First-principles data

compound; symmetry; system; method; V/N [Å³ per atom]; experimental value
Be₄Ir₃NiLa; P4/mmm; -; r²SCAN; 13.2; -
InGeP; Imm2; -; r²SCAN; 24.8; -
InAl2As3; I-4m2; -; LAK; 25.5; -
BeZnS2; P-4m2; +1% uniaxial strain along [100]; PET-OMat-S (machine-learned potential); 17.3; -
B₂NP; P3m1; at 3 GPa; GGA-PBEsol; 8.6; -
LiSnCl3; R3c; -; HSEsol; 24.5; -
Ga₂Pt₂Y; I4/mmm; -; GGA-PBE; 19.0; -
HgNa₂Se₂; I4/mmm; -; GGA-PBEsol; 29.2; -
SnSrLiSi; Cmcm; -; r²SCAN; 23.7; -
Ba₂Na₂OTe₂; Pccm; -; r²SCAN+rVV10; 32.1; -
SnIrTh; P6̄2m; -; r²SCAN; 22.7; -
PdNiAs; Imm2; no spin; r²SCAN; 14.2; -
white tin (tin); -; +3% biaxial strain in the (001) plane; GGA-PBE; 29.6; unstrained Sn (I41/amd): volume 27.05 Å³/atom (diffraction)
B2 CoAl; Pm-3m; -; GGA-PBE; 11.6; -
SnBa; Cmcm; -; LDA; 36.9; volume 38.53 Å³/atom (diffraction)
hcp magnesium; -; +1.5% biaxial strain in the (0001) plane; r²SCAN; 23.1; unstrained Mg (P63/mmc): volume 23.79 Å³/atom (diffraction)
rock-salt NaCl; Fm-3m; -; WC; 22.4; volume 22.42 Å³/atom (295 K, diffraction)
In₃CuTl₂Se₆; R3m; -; r²SCANh; 25.6; -
SnSrS₃; Pnma; +4.5% uniaxial strain along [100]; GGA-PBEsol; 22.5; -
Pt₂ThB₂C; I4/mmm; -; r²SCAN; 13.3; -
Au₃Cu₂Ca; P6/mmm; -; r²SCAN; 18.5; -
rock salt tin monosulfide; -; -; rSCAN; 24.5; volume 24.39 Å³/atom (diffraction)
NaScIn2F6; Fm-3m; -; r²SCAN; 15.8; -
Tl₂Gd₅LiN₂; P4/mmm; -; r²SCAN; 22.0; -